Li₃AlF₆ (Pm3̄n) by r2SCAN0 => formation energy per atom -3.52 eV atom⁻¹; vs observed: Li3AlF6 (C2/c): formation enthalpy -3384 kJ/mol (298 K, NIST-JANAF thermochemical tables)
CuBiO₂ (Pma2), external pressure of 5 GPa by rev-vdW-DF2 => d_max from Bi to its first coordination shell 2.372 Å, ΔV/V0 -16.63 %
CdZnTe₂ (P3m1) by r2SCAN+rVV10 and r2SCAN (remark: signs depend on the cell's orientation) => e15 coefficient -0.05 C/m², e22 coefficient 0.15 C/m², e31 coefficient -0.05 C/m², e33 coefficient 0.00 C/m²
Li(H₂SeO₃)(HSeO₃) (Pc) by r2SCAN+D3 => lattice constant a 5.400 Å, lattice parameter b 7.831 Å, unit-cell parameter c 7.069 Å, β 122.57 °
CH₂CoO₃ (R3̄) by r2SCAN+U+rVV10 and HSE06 => ε(0) 4.3
stibnite Sb2S3 (Pnma) by r2SCAN+rVV10 => mass density 4.57 g/cm^3, decomposition energy (negative if stable) -68 meV atom⁻¹, cohesive energy per atom 3.28 eV atom⁻¹; vs observed: density 4.562 g/cm³ (orthorhombic, 298 K), cohesive energy 3.12 eV per atom (heats of formation)
YZrZn₂ (P4/mmm) by r2SCAN meta-GGA => formation energy per atom -0.33 eV atom⁻¹
ZrTi₄Mn₅ (P4/mmm) by r2SCAN meta-GGA => real part of the dielectric function at 633 nm 0.96, imaginary dielectric function ε2(633 nm) 13
fluorite-type BaF₂(111)/Cd(0001) interface by r2SCAN+rVV10 (remark: this method failed a lab check: a work of adhesion's change between two substrates) => ideal work of separation 0.38 J/m², effective work of adhesion min(W_sep, 2γ_metal) 0.38 J/m², wetting angle 99 °
Na₃VO₃Se (R3c) by r2SCAN meta-GGA => electron effective mass 8.30 m_e
Zn₆Se₅Te(101̄0) surface (P31m), 18.1 Å thick film by PET-OMAD-S (machine-learned potential) => E_surf 0.34 J/m²
Ag₂Ga₂GeO₆ (C2/m), external pressure of 9 GPa by DFT (PBEsol) (remark: without LO-TO splitting) => highest optical phonon frequency at Γ 661 cm-1
MnFe₂Pt (I4/mmm) by r2SCAN meta-GGA (remark: metallic, and in good metals electrons carry most of the heat) => Pugh's ratio B/G 1.92, P-wave velocity VP 4.91 km/s, transverse sound velocity 2.72 km/s, average speed of sound 3.03 km/s, Debye temperature 380 K, κph,min 1.0 W m⁻¹ K⁻¹
Ti3Nb (Pmmn) by r2SCAN meta-GGA => 11 component of the elastic stiffness tensor in Voigt notation 194 GPa, 12 component of the elastic stiffness tensor in Voigt notation 73.8 GPa, 13 component of the elastic stiffness tensor in Voigt notation 110 GPa, 22 component of the elastic stiffness tensor in Voigt notation 230 GPa, 23 component of the elastic stiffness tensor in Voigt notation 72.2 GPa, 33 component of the elastic stiffness tensor in Voigt notation 211 GPa
chalcopyrite CuGaS₂, magnesium atom occupying a copper lattice site (Mg(Cu)), growth conditions most conducive to defect formation by r2SCAN with HSE06 band edges (remark: further charges may be stable) => formation energy at the VBM for charge state +1 -0.51 eV, formation energy at the VBM for charge state 0 1.61 eV, formation energy at the VBM for charge state -1 4.17 eV
Ge₃SeS₅ (R3) by HISS => calculated minimum vertical band gap 1.792 eV
HfCoAl₅ (P4/mmm) by r2SCAN meta-GGA => mean atomic volume 15.7 A^3/atom
InGe₂NbO₈ (I4̄m2) by r2SCAN shifted to the HSE06 gap => ordinary index no at 589 nm (E ⊥ c) 2.06, refractive index nc at 589 nm 2.16
Nb₈Ge (Fmmm) by r2SCAN meta-GGA => CIE L* 81, CIELAB a* 2, b* coordinate in CIELAB colour space 5, CIELAB chroma C* 6
LaRuSi₂ (P2₁/m) by r2SCAN meta-GGA => mean atomic volume 19.1 A^3/atom
Co₃Ni (Imm2) by r2SCAN meta-GGA => d ln M/d ln V 0.52, bulk modulus 223 GPa
CaScAg₂ (P4/mmm) by r2SCAN meta-GGA => hyperbolic window width 0.00 eV, average interband ε₂ between 800 and 2500 nm 22
Rh₃CuGa₂ (P3̄m1) by r2SCAN meta-GGA => number of electrons in occupied 4p states per Ga atom 2.1, normalized first moment of the occupied Ga 4p projected density of states about EF -4.01 eV
La₂Au₂Zn₃ (C2/m) by r2SCAN meta-GGA (remark: metallic, and in good metals electrons carry most of the heat) => Pugh's ratio B/G 3.45, P-wave velocity VP 3.32 km/s, transverse sound velocity 1.52 km/s, average speed of sound 1.71 km/s, Debye temperature 182 K, κph,min 0.45 W m⁻¹ K⁻¹